Simulation summary

crystal, space group, system, theory, remark, volume [Å³ per atom], experimental value
B1 CaO, -, -1.5% uniaxial deformation along [001], rigid-ion Morse (force field), -, 13, "unstrained CaO (Fm-3m): volume 13.92 Å³/atom (300 K, diffraction)"
B27 TiSi, -, -, PET-OMAD-S (machine-learned potential), -, 15, -
fluorite-type HgF2, -, -, DFT-PBEsol, -, 14, volume 14.17 Å³/atom (diffraction)
CrLi2F6, P42/mnm, -, DFT-r2SCAN, -, 10, CrLi2F6 (P21/c): volume 10.38 Å³/atom (diffraction)
wurtzite ZnS, P63mc, -, DFT (LDA), -, 19, volume 19.81 Å³/atom (diffraction)
SBr3Cl, Pc, -, r2SCAN+rVV10, -, 30, -
ZrCu, Cmcm, -, PET-OMat-S (machine-learned potential), -, 18, -
Sc3Mg2Hf2Al13, P4mm, -, DFT-r2SCAN, -, 17, -
Rh2CaAs2, I4/mmm, -, DFT-r2SCAN, -, 18, -
SnRuSr2O6, I4/m, -0.75% uniaxial deformation along [110], DFT-PBE, not the ground state, 13, -
ordered Cd0.5Zn0.5Te, P3m1, -, Stillinger-Weber (force field), -, 31, -
Zr3Ba2Ra3O11, P4/mmm, -, DFT-PBEsol, -, 17, -
NiCsCl3, P63/mmc, -, r2SCAN+rVV10, -, 26, "volume 25.93 Å³/atom (100 K, diffraction)"
Zn2Sr, P63/mmc, -, DFT-r2SCAN, -, 22, Zn2Sr (Imma): volume 24.28 Å³/atom (diffraction)
AuGa2, Fm-3m, +1.5% uniaxial strain along [001], DFT-r2SCAN, -, 19, unstrained AuGa2 (Fm-3m): volume 18.57 Å³/atom (diffraction)
La2O2Se, P-3m1, +0.75% uniaxial deformation along [0001], PET-MAD-S 1.6 (machine-learned potential), -, 21, unstrained La2O2Se (P-3m1): volume 20.44 Å³/atom (diffraction)
ZrSc3C3, R3c, -, r2SCAN+rVV10, -, 13, -
Be4Lu2O, P-6m2, -, DFT-r2SCAN, -, 14, -
ordered Si0.5Ge0.25Sn0.25, P-4m2, -2% equibiaxial strain in (001), GFN1-xTB (tight binding), -, 25, -
Y3O4I, P4/mmm, -, DFT-r2SCAN, -, 18, -
cubic Na3SbSe4, -, +0.5% equibiaxial strain in (001), DFT-r2SCAN, -, 26, unstrained Na3SbSe4 (I-43m): volume 26.38 Å³/atom (diffraction)
ordered Mg0.5Zn0.5Te, P63mc, -, DFT-PBEsol, -, 31, -
K5NbC8N8, I-4, -, DFT-r2SCAN, -, 17, volume 17.67 Å³/atom (diffraction)
zinc-blende BP, -, -1.5% uniaxial deformation along [110], DFT-PBEsol, -, 11, unstrained BP (F-43m): volume 11.68 Å³/atom (diffraction)